formula & method & unit cell volume [Å³] \\
\hline
C7H6ClNO4S (P-1, Z = 2, 298 K, diffraction) & experiment & 455.4 \\
RbNi2Se2 (I4/mmm, Z = 2, single crystal, 150 K, single-crystal X-ray diffraction) & experiment & 213.8 \\
LaOs4Sb12 (filled skutterudite, Im-3, 34 atoms per cell) & experiment & 805.1 \\
MnZn (Pm-3m, 2 atoms per cell, diffraction) & experiment & 28.93 \\
Tl2Ba2CuO6 (I4/mmm, 22 atoms per cell) & experiment & 344.5 \\
Na5LiMo9O30 (Fdd2, 360 atoms per cell, 298 K, diffraction) & experiment & 4791 \\
MoSi2 (MoSi2 type (C11b), I4/mmm, 6 atoms per cell) & experiment & 81.2 \\
K2MnF4 (K2NiF4 type, tetragonal, I4/mmm, 14 atoms per cell, single crystal, 300 K, neutron diffraction) & experiment & 230.7 \\
Ni2Ce (Cu2Mg type (C15), Fd-3m, 24 atoms per cell) & experiment & 371.7 \\
Sm3Sn13Rh4 (Pm-3n, 40 atoms per cell, diffraction) & experiment & 900.3 \\
C7H10N2O2 (P-1, 42 atoms per cell, 150 K, diffraction) & experiment & 363.6 \\
V3Si (Pm-3n, 8 atoms per cell, X-ray diffraction) & experiment & 105.4 \\
Cu3B7IO13 (F-43c, 192 atoms per cell, diffraction) & experiment & 1737 \\
Mg2Pb (cF12, Fm-3m, Z = 4) & experiment & 315.8 \\
H12PdC6N2O4 (P-1, 50 atoms per cell, 123 K, diffraction) & experiment & 429.9 \\
LiLuO2 (tetragonal, α-LiFeO2 type, I41/amd, Z = 4, X-ray diffraction) & experiment & 190 \\
La2Ni2In (tetragonal Mo2FeB2 type, P4/mbm, Z = 2, single crystal, powder XRD) & experiment & 227.4 \\
Zr3Hg (β-W type, Pm-3n, Z = 2) & experiment & 171.7 \\
K2ReCl6 (K2PtCl6 type (J1_1), Fm-3m, Z = 4) & experiment & 964.4 \\
KGaBr4 (β-GaBr2 type, R3c, hexagonal axes, Z = 18, X-ray diffraction) & experiment & 3755 \\
Ca10Br2(PO4)6 (apatite, P63/m, Z = 1) & experiment & 552.3 \\
EuB6 (CaB6 type, Pm-3m, Z = 1, 300 K) & experiment & 72.93 \\
HoN (Fm-3m, Z = 4, diffraction) & experiment & 115.8 \\
BaC6O5N2H4 (P-1, Z = 2, 295 K, diffraction) & experiment & 423.1 \\
TmNi4B (P6/mmm, 12 atoms per cell, diffraction) & experiment & 147.4 \\
Cu16Mg6Si7 (face-centred cubic, Fm-3m, 116 atoms per cell) & experiment & 1589 \\
AlPO4 (C2/c, Z = 24, diffraction) & experiment & 3242 \\
AgH2C5N5 (Pna21, 52 atoms per cell, 293 K, diffraction) & experiment & 595 \\
C12H12N10NiO4S2 (P-1, 41 atoms per cell, 293 K, diffraction) & experiment & 471.2 \\
Cs3Zr2I9 (Cs3Cr2Cl9 type, P63/mmc, 28 atoms per cell, single crystal, X-ray diffraction) & experiment & 1179 \\
Mn3Al2(SiO4)3 (spessartite, Ia-3d, 160 atoms per cell) & experiment & 1565 \\
K3Co(NO2)6 (Fm-3, 88 atoms per cell) & experiment & 1151 \\